{"compound": "Hf2CN", "space_group": "I41/amd", "method": "DFT-r2SCAN", "density of states N(E) averaged over approximately EF ± 0.2 eV [states/eV per atom]": 0.205}
{"compound": "Ru2CuAl3", "space_group": "P3m1", "method": "DFT-r2SCAN", "density of states N(E) averaged over approximately EF ± 0.2 eV [states/eV per atom]": 0.541, "free-carrier plasma energy averaged over all directions [eV]": 3.464, "free-carrier plasma energy in the ab plane [eV]": 4.167, "Drude plasma energy ħω_p along the c axis [eV]": 1.128, "bulk resistivity × MFP, directional mean [10⁻¹⁶ Ω m²]": 16.77, "basal-plane resistivity scaling figure of merit (ρ0λ) [10⁻¹⁶ Ω m²]": 11.83}
{"compound": "CoAl", "space_group": "P6/mmm", "method": "SCAN", "density of states N(E) averaged over approximately EF ± 0.2 eV [states/eV per atom]": 0.755, "spin polarisation of the electronic states near the Fermi level [%]": -50.97, "largest local spin magnetic moment μ_spin [Bohr magnetons]": 1.305}
{"compound": "EuGe2", "space_group": "I4/mmm", "method": "DFT-HSE06", "density of states N(E) averaged over approximately EF ± 0.2 eV [states/eV per atom]": 0.454, "spin polarisation of the electronic states near the Fermi level [%]": 4.94, "largest local spin magnetic moment μ_spin [Bohr magnetons]": 6.897}
{"compound": "LaNi2Ge2", "space_group": "I4/mmm", "method": "r2SCAN+rVV10+SOC", "density of states N(E) averaged over approximately EF ± 0.2 eV [states/eV per atom]": 0.772}
{"compound": "rocksalt ZrN", "space_group": "Fm-3m", "system": "under biaxial strain of -1.6% in the (110) plane", "method": "DFT-r2SCAN", "density of states N(E) averaged over approximately EF ± 0.2 eV [states/eV per atom]": 0.315, "average vF [10⁵ m/s]": 10.49, "free-carrier plasma energy averaged over all directions [eV]": 8.961, "bulk resistivity × MFP, directional mean [10⁻¹⁶ Ω m²]": 6.723, "energy relative to the unstrained structure [meV per atom]": 9.629, "mean biaxial stress (tension positive) [GPa]": -8.443, "lab value": "ZrN (Fm-3m): plasma energy = 7.35 eV (film, 295 K, Drude-Lorentz fit to published optical spectra)"}
{"compound": "Ag2BC2", "space_group": "I4/mmm", "system": "on the lattice of Mg2BC2", "method": "MS-B86bl", "density of states N(E) averaged over approximately EF ± 0.2 eV [states/eV per atom]": 0.504}
{"compound": "Y2PtTe", "space_group": "R-3m", "method": "DFT (LDA)", "density of states N(E) averaged over approximately EF ± 0.2 eV [states/eV per atom]": 0.587, "average vF [10⁵ m/s]": 3.421}